{"formula": "BaSCl", "sg": "Immm", "xc": "r2SCAN+rVV10", "magnetic moment [μB per atom]": 0.00}
{"formula": "CeCoIn₅", "sg": "P4/mmm", "xc": "revPBE", "volume [Å³ per atom]": 23.9, "lab value": "volume 22.80 Å³/atom (diffraction)"}
{"formula": "Y3O3S", "sg": "R-3", "case": "at 300 K", "xc": "r²SCAN", "cubic forces at classical thermal displacements percent of harmonic": 14, "four phonon percent of heat carrying phonons scattering": 3, "tunnelling percent of conductivity": 2}
{"formula": "Sr₃GeO₅", "sg": "P4/ncc", "case": "V_O center, 4c (0.25, 0.25, 0.21)", "xc": "r2SCAN with HSE06 band edges", "remark": "further charges may be stable", "emission width at 300 K (hole capture at charge +1) [eV]": 0.61}
{"formula": "C₂H₇GdO₈S", "sg": "P1̄", "case": "(011̄) facet, terminated by O over H, from the bulk band edges", "xc": "HSE06", "surface electron affinity [eV]": 1.71}
{"formula": "Mn₄Co₃Pt", "sg": "Pmmm", "xc": "r²SCAN", "sizes of spin moments (with spin-orbit coupling, Pt) [μB]": 0.35, "net spin moment (with spin-orbit coupling) [μB per formula unit]": 17.09}
{"formula": "AuCu", "sg": "Pmmn", "xc": "r²SCAN", "lattice constant a [Å]": 2.782, "lattice constant b [Å]": 3.484, "density [g/cm³]": 14.75, "mean distance to the nearest neighbour [Å]": 2.607, "lab value": "AuCu (tetra-auricupride, P4/mmm): density 15.03 g/cm³"}
{"formula": "3R-TaSe₂", "case": "under 4 GPa pressure", "xc": "MS-B86bl", "density of states within about 0.2 eV of the Fermi level [states/eV per atom]": 0.750, "mean Fermi velocity [10⁵ m/s]": 2.984}